Simulation summary

V$_{\mathrm{Ti}}$ in antiferrodistortive SrTiO$_3$ was studied in HSE06 (remark: sensitive to the host's soft mode; the perfect host can distort, which the reference lacks; v_Ti can rearrange into a lower defect), where its net spin moment (charge -4) equals 0 μB. ZrRhZnIn (F-43m, #216) was studied in r2SCAN, where its electrons per atom (filled shells, In 5s) equals 1.2, its band centre from the Fermi level (filled shells, In 5s) equals -6.64 eV, its electrons per atom (filled shells, In 5p) equals 2.7 and its band centre from the Fermi level (filled shells, In 5p) equals -3.09 eV. TiVH4 (P4/mmm) was studied in r2SCAN, where its magnetic moment equals 0.29 μB/atom. O$_{\mathrm{i}}$ in amorphous HfSiO$_4$ was studied in HSE06 (remark: this method failed its lab check; a learned potential made the glass), where its standard deviation over sites of the transition level above valence band (+1/0) equals 0.31 eV, its standard deviation over sites of the transition level above valence band (0/-1) equals 0.30 eV, its standard deviation over sites of the transition level above valence band (-1/-2) equals 0.29 eV and its standard deviation over sites of the transition level above valence band (0/-2) equals 0.20 eV. perovskite BaZrS$_3$ was studied in DD-RSH-CAM with spin-orbit coupling, where its calculated band gap equals 1.94 eV. In experiments on BaZrS3 (Pnma), the band gap is 1.94 eV (powder). Within r2SCAN, a neutral Te vacancy (site 3 of 5) in Sn2Ge4SeTe5 (P1) (24-atom cell, from the pure elements) (remark: doubtful: it includes the strain energy of another functional's geometry) is found to have a formation energy of 1.79 eV. EuGdV$_2$O$_8$ (I-4m2, #119) was studied in r2SCAN, where its electron mass (in the ab plane) equals 39 m_e. Within TM, CoPt3Al4 (R3) (remark: doubtful: it includes the strain energy of another functional's geometry) is found to have a formation energy of -0.82 eV/atom.